BaMoO4Cl (space group C2/m) / r2SCAN+rVV10 shifted to the HSE06 gap / optical absorption edge at 1 μm⁻¹ (direct transitions only): 4.27 eV / calculated onset–gap separation (E_onset − E_gap): 0.23 eV / optical absorption edge at 10 μm⁻¹ (direct transitions only): 6.26 eV / α at 589 nm (direct transitions only): 0.00 per μm / ideal solar cell efficiency η (thickness L = 0.5 μm, direct absorption): 0.0 %
triclinic Mg3BaGeN4 (space group P-1, #2) / HSE06 / calculated smallest valence-to-conduction band separation at the same k-point: 3.65 eV
monoclinic BiLaCaSrO6 (010) (space group Pc, #7), top layer O, then O and LaO, from the bulk band edges / HSE06 / surface ionization potential (IP): 7.06 eV
wurtzite BP (space group P63mc), +3% uniaxial strain along [11-20] / r2SCANh / calculated lowest direct band-gap energy E_dir: 3.129 eV; vs expt.: BP (F-43m): smallest direct gap = 4.25 eV (film, photo- and electroreflectance)
Na2BaMg(PO4)2 (space group P-3), at 300 K / r²SCAN / phonon frequency below which 50% of the heat is carried: 65 cm⁻¹ / phonon frequency below which 90% of the heat is carried: 237 cm⁻¹
C13H19ClO3 (space group P21) / r2SCAN+rVV10 / electron effective mass for density of states calculations: 14 mₑ / effective density of states in the conduction band at 300 K: 1.3e+21 per cm³ / spacing of the two lowest CBs: 0.00 eV / hole effective mass mp*: 13 mₑ / hole DOS effective mass: 14 mₑ / 300 K effective density of valence-band states NV: 1.3e+21 per cm³
monoclinic ThPo2Cl2 (space group C2/m, #12) / r2SCAN+rVV10 / closest Th–Cl contact distance: 2.77 Å / minimum Po–Po interatomic distance: 3.04 Å
Fe2Co2Al (space group I4/mmm), (110) surface / r²SCAN / surface formation energy: 2.36 J/m^2
tetragonal Sn4Au4Rb (space group P42/nmc, #137) / Meep, on r2SCAN / 248 nm extinction ratio as a wire-grid polarizer: 12.7 dB / wire grid polarizer transmission (248 nm): 38 %
trigonal UCdCsBr6 (space group P312, #149) / r2SCAN+U shifted to the HSE06 gap / refractive index in the long-wavelength limit: 1.75 / high-frequency dielectric constant: 3.07 / refractive index n (λ = 589 nm): 1.83 / birefringence Δn at long wavelengths: 0.029 / optical anisotropy Δn (589 nm): 0.072 / optical absorption edge at 1 μm⁻¹ (direct transitions only): 2.39 eV
monoclinic Ga2Mg3Sr (space group C2/m, #12) / r²SCAN / elastic constant C44: 30.7 GPa / elastic constant C55: 29.2 GPa / elastic constant C66: 37.1 GPa / elastic constant C15: -6.3 GPa / elastic constant C25: 1.3 GPa / elastic constant C35: 1.1 GPa
Be gate on amorphous HfSiO4 / r²SCAN (remark: a learned potential made the glass; this method failed a lab check: effective work function on HfO₂) / EWF: 3.925 eV